First-principles data

## Li2HfI6 [P-31m]
rVV10 results
volume: 34.0 Å³ per atom

## orthorhombic Ba<sub>3</sub>Ho<sub>2</sub>P<sub>4</sub>S<sub>16</sub> [Pbcn]
vdW-DF-cx results
lattice constant a: 18.911 Å
lattice constant b: 10.166 Å
lattice constant c: 12.506 Å
experiment: a = 19.088, b = 10.248, c = 12.565 Å (293 K, diffraction, on the paper's own axes)

## YZr3C2S2 [P3m1], N substituting for C (next to 6 Zr), 1 in 8
PBEsol results
substitution energy: -1.65 eV

## Sr2HfSe4 [Pbam]
r²SCAN+rVV10 results
formation energy: -1.99 eV per atom

## Mg5Rh4Ga2 [P-1], (001) surface, 7.5 Å film
r²SCAN+D3(BJ)-ATM+SOC results
work function: 3.90 eV

## Ti4V2Al3C3 [C2/c]
r2SCAN results
interband ε2 (3 eV): 15
interband ε2 (5 eV): 13

## orthorhombic BaCaMgAsP [Cmc2<sub>1</sub>], arsenic vacancy (V<sub>As</sub>)
r²SCAN+rVV10 with HSE06 band edges results
remark: further charges may be stable
zero phonon line (electron capture at charge +2): 0.83 eV
relaxation energy (electron capture at charge +2): 0.28 eV
mean phonon energy (electron capture at charge +2): 25 meV
lower bound on the Huang Rhys factor (electron capture at charge +2): 11.1
classical barrier to nonradiative capture (electron capture at charge +2): 0.27 eV
emission peak if radiative (electron capture at charge +2): 0.55 eV

## Hg9Sc2Ge4F24 [P-3]
r²SCAN+D4 results
volume: 15.5 Å³ per atom